Calculated properties

formula  symmetry  case  method  remark  result  measured
CrGaMn₂O₆  P1  -  r2SCAN+U  -  number of 3d electrons per manganese atom in filled states 4.9; band center ε_3d − E_VBM of occupied Mn states -3.91 eV; number of 4s electrons per gallium atom in filled states 0.5; band center ε_4s − E_VBM of occupied Ga states -7.09 eV; number of 4p electrons per gallium atom in filled states 0.7; band center ε_4p − E_VBM of occupied Ga states -5.28 eV  -
RbCsH₂Br₄  I422  -  hybrid DFT (HSE06)  -  calculated minimum direct energy gap 5.559 eV  -
Bi₂In₂PdAg  F222  -  hybrid DFT (HSE06)  -  lowest optical-branch frequency at the BZ center (negative for an imaginary mode) 41.75 cm^-1  -
PtFeLiO₄  Imma  -  r2SCAN+U  -  net magnetization 0.0 Bohr magnetons per atom  -
Ga₂Rh  Cmcm  -  DFT (r2SCAN)  -  absorptive part of the interband relative permittivity at 0.5 eV 31; absorptive part of the interband relative permittivity at 0.75 eV 23; absorptive part of the interband relative permittivity at 1 eV 23; absorptive part of the interband relative permittivity at 1.25 eV 21; absorptive part of the interband relative permittivity at 1.5 eV 18; absorptive part of the interband relative permittivity at 2 eV 14  -
AlGaMgO₄  P4₁22  -  DFT (r2SCAN)  -  wavenumber of the most intense infrared band 388 cm^-1; maximum IR mode intensity 953 km/mol; IR intensity summed over all modes 4613 km/mol; highest LO frequency of the IR-active modes 785 cm^-1  -
ErNi4Au  F-43m  (100) surface, ending in Au over 2 Ni  DFT (r2SCAN)  -  workfunction 4.9 eV  -
Hf₀.₅₉Al₀.₃₆Zr₀.₀₅Ox glass  -  -  r2SCAN+rVV10  a learned potential made the glass  harmonic lattice specific heat CV at 500 K 0.413 J g⁻¹ K⁻¹; harmonic lattice specific heat CV at 600 K 0.430 J g⁻¹ K⁻¹  -
Zn₂HgSSe₂  P3m1  -  Stillinger-Weber (force field)  -  volume 23 A^3/atom  -
GaPd₁₂La₄  Im-3m  -  DFT (r2SCAN)  -  volume 19 A^3/atom  -
Au₅Pt₂Ba₄  P2/m  -  DFT (r2SCAN)  -  shortest Pt–Pt bond length 2.65 Å; nearest-neighbour Pt–Au distance 2.71 Å; shortest Au–Au bond length 2.76 Å; nearest-neighbour Ba–Pt distance 3.21 Å; nearest-neighbour Ba–Au distance 3.33 Å  -
rock-salt AlP  -  -  DFT-PBEsol  -  volume 16 A^3/atom  -
CoGeTe₃  R-3  -  r2SCAN+rVV10  -  area-normalized exfoliation energy 19.8 meV/Å²; exfoliation energy E_exf 76 meV per atom; ionisation energy of the monolayer 4.97 eV  -
Al₃Ni₄Mn  R-3m  -  DFT (r2SCAN)  -  mass density 6.50 g/cm^3; energy above the lowest-energy combination of other phases 8 meV per atom; cohesive energy per atom 4.65 eV per atom; Fermi-level density of states 0.56 per eV per atom  -
InBiS₃  Pnma  temperature: 600, bands: hse06, carriers: electrons, doping: 19  perturbation theory (r2SCAN)  -  clamped-ion permittivity ε∞ used for AMSET transport calculations 8.8  -
PdCr₂B₂  Immm  -  MACE-MPA-0 (machine-learned potential)  not the ground state  lowest optical-branch frequency at the BZ center (negative for an imaginary mode) 168.4 cm^-1  -
RbLuSe₂O₈  P-3  -  r2SCAN shifted to the HSE06 gap  -  direct absorption edge (α = 1 μm⁻¹) 6.73 eV; calculated absorption onset relative to the band gap 0.62 eV; direct absorption edge (α = 10 μm⁻¹) 6.87 eV; direct-transition absorption coefficient α(589 nm) 0.00 per μm; theoretical maximum power conversion efficiency of a 0.5 μm thick solar cell from direct absorption 0.0 %  -
BaCo6S8  R-3  -  DFT (r2SCAN)  -  volume 17 A^3/atom  -
(001) Ni₂La₃P₂N₃ surface  I4/mmm  terminated by LaN over N  DFT (r2SCAN)  -  workfunction 1.8 eV  -
double perovskite MnCoY₂O₆  -  -  r2SCAN+U  -  pressure coefficient of the band gap dE_g/dP 3.7 meV/GPa; calculated slope of Eg versus the natural logarithm of volume -0.70 eV; volume dependence of the magnetic moment, ∂ln m/∂ln V 0.21; modulus of hydrostatic compression 190 GPa  -
In₂Ca₂Sr₂N  I4₁/amd  -  DFT (r2SCAN)  -  volume 28 A^3/atom  -
sillenite Bi₁₂SiO₂₀  -  Bi vacancy, under the most favorable growth conditions for the defect  r2SCAN with HSE06 band edges  -  formation energy at the VBM for charge state +3 2.36 eV; formation energy at the VBM for charge state +2 2.17 eV; formation energy at the VBM for charge state +1 2.74 eV; formation energy at the VBM for charge state 0 4.08 eV; formation energy at the VBM for charge state -1 5.41 eV; formation energy at the VBM for charge state -3 7.28 eV  -
GdSiPN₄  I-4  -  an estimate of Ce³⁺'s light (r2SCAN+U ΔSCF and a learned potential's force constants, scaled to measurement)  -  est. Ce(III) 5d-to-4f transition energy in emission 2.84 eV  -
BiCa₂Sr₂SbO  I4mm  -  r2SCAN+rVV10  without LO-TO splitting  top zone-centre optical mode 298 cm^-1  -
HfTl₂Sb₂O₆  C2/m  -  r2SCAN+rVV10 shifted to the HSE06 gap  -  refractive index at 589 nm at 12° to the c axis 2.42; n (λ = 589 nm, E at 30° to a) 2.50; refractive index along the b axis at 589 nm 2.87  -
Zr₆ON₅  C2/m  -  DFT (r2SCAN)  -  absorptive part of the interband relative permittivity at 0.5 eV 133; absorptive part of the interband relative permittivity at 0.75 eV 66; absorptive part of the interband relative permittivity at 1 eV 35; absorptive part of the interband relative permittivity at 1.25 eV 19; absorptive part of the interband relative permittivity at 1.5 eV 11; absorptive part of the interband relative permittivity at 2 eV 4.8  -
Ni₃Cu₃S₈  R-3m  -  DFT (r2SCAN)  metallic, and in good metals electrons carry most of the heat  B/G 3.05; speed of sound (longitudinal) 5.72 km s⁻¹; transverse sound velocity 2.73 km s⁻¹; average sound velocity 3.07 km s⁻¹; ΘD 365 K; minimal lattice thermal conductivity (k_min) 0.99 W/mK  -
DyLiTe₂  R-3m  -  r2SCAN+rVV10  -  volume 28 A^3/atom  -
Nb₂Ca₂O₇  P-1  -  DFT (r2SCAN)  -  mean on-site interatomic force constant (IFC) for Ca 112 N/m; mean on-site interatomic force constant (IFC) for Nb 702 N/m; mean on-site interatomic force constant (IFC) for O 225 N/m  -
tetragonal TlInSe2  I4/mcm  -  r2SCAN+rVV10  -  mean on-site interatomic force constant (IFC) for Tl 24 N/m; mean on-site interatomic force constant (IFC) for In 135 N/m; mean on-site interatomic force constant (IFC) for Se 91 N/m  -
defect stannite In₂HgTe₄  -  -  DFT-PBE  -  volume 37 A^3/atom  In2HgTe4 (I-4): volume = 33.81 Å³/atom (diffraction)
AcBaCsBr₆  P-31c  -  r2SCAN+rVV10  -  calculated energy band gap 5.1 eV  -